First-principles data

rock salt YS by PBE => mean linear thermal expansion coefficient at 300 K 12.17 10⁻⁶/K, mean Grüneisen parameter at 300 K 1.887, heat capacity at constant pressure at 300 K 47.60 J/(mol K), entropy at 298.15 K 62.54 J/(mol K)
zinc-blende BP (space group F-43m), at 10 GPa by PBE => mean linear thermal expansion coefficient at 300 K 2.235 10⁻⁶/K, mean Grüneisen parameter at 300 K 0.632, heat capacity at constant pressure at 300 K 28.24 J/(mol K), entropy at 298.15 K 18.948 J/(mol K) [experiment: BP (F-43m) at ambient pressure: heat capacity = 31.34 J/(mol K) (300 K, handbook value); BP (zincblende, F-43m) at ambient pressure: linear thermal expansion coefficient = 3.65 10⁻⁶/K, standard entropy = 26.8 J/(mol K) (298.15 K)]
lithium zinc cadmium arsenide (Li2ZnCdAs2) (space group P-4m2, No. 115) by PBEsol => mean linear thermal expansion coefficient at 300 K 16.37 10⁻⁶/K, mean Grüneisen parameter at 300 K 1.345, heat capacity at constant pressure at 300 K 140.76 J/(mol K), entropy at 298.15 K 193.56 J/(mol K)
Ba2SrAl3Si3H3 (space group R3) by PET-OMAD-S (machine-learned potential) => mean linear thermal expansion coefficient at 300 K 14.50 10⁻⁶/K, mean Grüneisen parameter at 300 K 1.315, heat capacity at constant pressure at 300 K 225.1 J/(mol K), entropy at 298.15 K 285.0 J/(mol K)